Computed values

- GaAs, +3% equibiaxial strain in (001): PBEsol arithmetic mean of the Voigt and Reuss shear moduli 40.71 GPa, Young's modulus E in the Hill approximation 99.52 GPa, energy difference ΔE with respect to the unstrained lattice 13.06 meV atom⁻¹, average in-plane stress (tensile positive) 3.012 GPa, Poisson's ratio (Voigt–Reuss–Hill average) 0.222, longitudinal sound speed in the polycrystalline material 4.716 km/s [measured: unstrained GaAs (F-43m): shear modulus 46.6 GPa, Young's modulus 116 GPa, Poisson's ratio 0.24, longitudinal speed of sound 5.15 km/s (acoustic velocity for backward Brillouin scattering)]
- zinc-blende AlP in F-43m: PBEsol arithmetic mean of the Voigt and Reuss shear moduli 45.84 GPa, Young's modulus E in the Hill approximation 117.0 GPa, elastic stiffness c11 128.1 GPa, elastic stiffness c12 66.43 GPa, elastic stiffness c44 59.77 GPa, highest Γ-point phonon frequency of the simulation cell 434.0 cm^-1
- zinc blende AgI: PBE arithmetic mean of the Voigt and Reuss shear moduli 6.07 GPa, Young's modulus E in the Hill approximation 16.89 GPa, elastic stiffness c11 30.41 GPa, elastic stiffness c12 23.81 GPa, elastic stiffness c44 9.11 GPa, Poisson's ratio (Voigt–Reuss–Hill average) 0.392 [measured: AgI (β, P63mc): shear modulus 4.4 GPa, Young's modulus 12 GPa, Poisson's ratio 0.4]
- Mg3Sb2 in #12: PET-OMAD-S (machine-learned potential) arithmetic mean of the Voigt and Reuss shear moduli 19.39 GPa, Young's modulus E in the Hill approximation 50.92 GPa, Poisson's ratio (Voigt–Reuss–Hill average) 0.313, longitudinal sound speed in the polycrystalline material 4.172 km/s, transverse sound velocity v_t of the polycrystalline aggregate 2.178 km/s, θ_D from elastic constants 245.8 K [measured: Mg3Sb2 (P-3m1): shear modulus 15.7 GPa (resonant ultrasound spectroscopy), Young's modulus 41 GPa (approximate value), longitudinal speed of sound 3.79 km/s, transverse speed of sound 1.984 km/s (polycrystal, resonant ultrasound spectroscopy), Debye temperature 241 K (single crystal, calorimetric, T^3 term of low-temperature heat capacity)]
- HfZr2C3 in I4/mmm: PET-OMAD-S (machine-learned potential) arithmetic mean of the Voigt and Reuss shear moduli 145.8 GPa, Young's modulus E in the Hill approximation 360.4 GPa, elastic stiffness c11 416.6 GPa, elastic stiffness c12 175.6 GPa, elastic stiffness c13 90.49 GPa, elastic stiffness c33 498.3 GPa
- ZnCu in P63/mmc: PET-MAD-S 1.6 (machine-learned potential) arithmetic mean of the Voigt and Reuss shear moduli 51.22 GPa, Young's modulus E in the Hill approximation 133.8 GPa, elastic stiffness c11 168.6 GPa, elastic stiffness c12 93.39 GPa, elastic stiffness c13 70.28 GPa, elastic stiffness c33 232.3 GPa [measured: ZnCu (Pm-3m): shear modulus 36.9 GPa (298 K, Hill average of single-crystal elastic constants, ultrasonic); ZnCu (bcc): Young's modulus 98.067 GPa (polycrystal)]
- KYO2 in #166, same cell size and shape as KLaO2: PET-OMAD-S (machine-learned potential) arithmetic mean of the Voigt and Reuss shear moduli 35.34 GPa, Young's modulus E in the Hill approximation 84.17 GPa, elastic stiffness c11 136.1 GPa, elastic stiffness c12 25.74 GPa, elastic stiffness c13 2.12 GPa, elastic stiffness c33 90.73 GPa
- Al2AsSb in P-4m2: PET-OMat-S (machine-learned potential) arithmetic mean of the Voigt and Reuss shear moduli 32.75 GPa, Young's modulus E in the Hill approximation 82.56 GPa, elastic stiffness c11 107.7 GPa, elastic stiffness c12 22.56 GPa, elastic stiffness c13 42.12 GPa, elastic stiffness c33 87.74 GPa
- HgZn2Se3 in #44: PBEsol arithmetic mean of the Voigt and Reuss shear moduli 22.95 GPa, Young's modulus E in the Hill approximation 61.17 GPa
- MgAl4 in #12: MEAM (force field) arithmetic mean of the Voigt and Reuss shear moduli 24.71 GPa, Young's modulus E in the Hill approximation 65.89 GPa
- rock salt SrS in #225: PBE arithmetic mean of the Voigt and Reuss shear moduli 32.40 GPa, Young's modulus E in the Hill approximation 79.56 GPa, elastic stiffness c11 108.0 GPa, elastic stiffness c12 19.05 GPa, elastic stiffness c44 26.15 GPa
- cubic BN, pressurized to 10 GPa: PET-OMAD-S (machine-learned potential) arithmetic mean of the Voigt and Reuss shear moduli 348.8 GPa, Young's modulus E in the Hill approximation 812.5 GPa, elastic stiffness c11 752.0 GPa, elastic stiffness c12 229.9 GPa, elastic stiffness c44 423.4 GPa, Poisson's ratio (Voigt–Reuss–Hill average) 0.165 [measured: BN (F-43m) at ambient pressure: C11 820 GPa; BN (cubic (c-BN), F-43m) at ambient pressure: C12 190 GPa; BN (cubic, F-43m): Poisson's ratio 0.121 (298 K, isotropic aggregate average from single-crystal elastic constants); BN (cubic, F-43m) at ambient pressure: Young's modulus 850 GPa (polycrystal, bulk, 100 nm indent depth, nanoindentation), C44 480 GPa; BN (zincblende, F-43m) at ambient pressure: shear modulus 410 GPa (ceramic, resonance ultrasound spectroscopy with micromechanics correction)]
- Mg2ZnTe3 in #119: PET-OMAD-S (machine-learned potential) arithmetic mean of the Voigt and Reuss shear moduli 14.16 GPa, Young's modulus E in the Hill approximation 37.86 GPa, elastic stiffness c11 61.34 GPa, elastic stiffness c12 21.06 GPa, elastic stiffness c13 32.67 GPa, elastic stiffness c33 52.36 GPa
- YScTa2O8 in #3: PBEsol arithmetic mean of the Voigt and Reuss shear moduli 49.90 GPa, Young's modulus E in the Hill approximation 133.1 GPa, highest Γ-point phonon frequency of the simulation cell 810.4 cm^-1, energy of mixing ΔE_mix (reference states: YTaO4 and ScTaO4, both in space group P2/c) 21.50 meV atom⁻¹, Poisson's ratio (Voigt–Reuss–Hill average) 0.334, longitudinal sound speed in the polycrystalline material 5.287 km/s
- Al5BN6 in P31m: PET-OMAD-S (machine-learned potential) arithmetic mean of the Voigt and Reuss shear moduli 135.2 GPa, Young's modulus E in the Hill approximation 335.6 GPa, highest Γ-point phonon frequency of the simulation cell 797.1 cm^-1, energy of mixing ΔE_mix (reference states: AlN and BN, both in space group P63mc) 107.5 meV atom⁻¹, Poisson's ratio (Voigt–Reuss–Hill average) 0.241, calculated Vickers hardness (empirical relation) 20.42 GPa
- Be4SeS3 in #215: PBEsol arithmetic mean of the Voigt and Reuss shear moduli 62.57 GPa, Young's modulus E in the Hill approximation 153.0 GPa, highest Γ-point phonon frequency of the simulation cell 657.6 cm^-1, energy of mixing ΔE_mix (reference states: BeSe and BeS, both in space group F-43m) 11.68 meV atom⁻¹, Poisson's ratio (Voigt–Reuss–Hill average) 0.222, longitudinal sound speed in the polycrystalline material 7.702 km/s
- α-KHF2 in #140: PBEsol arithmetic mean of the Voigt and Reuss shear moduli 15.03 GPa, Young's modulus E in the Hill approximation 38.47 GPa, elastic stiffness c11 52.36 GPa, elastic stiffness c12 25.19 GPa, elastic stiffness c13 15.06 GPa
- Zn2STe in P3m1: LDA arithmetic mean of the Voigt and Reuss shear moduli 25.38 GPa, Young's modulus E in the Hill approximation 67.33 GPa, elastic stiffness c11 98.92 GPa, elastic stiffness c12 48.32 GPa, elastic stiffness c13 40.81 GPa
- InN, pressurized to 3 GPa: PBEsol arithmetic mean of the Voigt and Reuss shear moduli 52.78 GPa, Young's modulus E in the Hill approximation 141.6 GPa, elastic stiffness c11 226.2 GPa, elastic stiffness c12 121.5 GPa, elastic stiffness c13 102.5 GPa, elastic stiffness c33 233.9 GPa [measured: InN (P63mc): C11 225 GPa (film, grazing-incidence inelastic x-ray scattering), C13 108 GPa (film, grazing-incidence inelastic x-ray scattering), C33 265 GPa (film, grazing-incidence inelastic x-ray scattering); InN (P63mc) at ambient pressure: C12 104 GPa (298 K)]
- ScGaN2 in P3m1: PBE arithmetic mean of the Voigt and Reuss shear moduli 58.36 GPa, Young's modulus E in the Hill approximation 155.1 GPa, elastic stiffness c11 253.0 GPa, elastic stiffness c12 117.2 GPa, elastic stiffness c13 111.6 GPa
- 2H-SnS2 in #164: PBE+D3(BJ) arithmetic mean of the Voigt and Reuss shear moduli 23.48 GPa, Young's modulus E in the Hill approximation 57.97 GPa, elastic stiffness c11 126.9 GPa, elastic stiffness c12 33.09 GPa, elastic stiffness c13 14.24 GPa
- delafossite CuGaO2 in R-3m: PBEsol arithmetic mean of the Voigt and Reuss shear moduli 61.38 GPa, Young's modulus E in the Hill approximation 164.0 GPa, elastic stiffness c11 243.3 GPa, elastic stiffness c12 86.85 GPa, elastic stiffness c13 107.0 GPa, elastic stiffness c33 496.9 GPa
- CaTa2O6 in P-31m: PET-OMAD-S (machine-learned potential) arithmetic mean of the Voigt and Reuss shear moduli 51.80 GPa, Young's modulus E in the Hill approximation 134.1 GPa, elastic stiffness c11 261.0 GPa, elastic stiffness c12 133.8 GPa, elastic stiffness c13 57.65 GPa, elastic stiffness c33 104.6 GPa
- GaAlSb2 in #115: PET-OMAD-S (machine-learned potential) arithmetic mean of the Voigt and Reuss shear moduli 27.83 GPa, Young's modulus E in the Hill approximation 69.99 GPa, elastic stiffness c11 90.66 GPa, elastic stiffness c12 17.58 GPa, elastic stiffness c13 35.64 GPa, elastic stiffness c33 73.46 GPa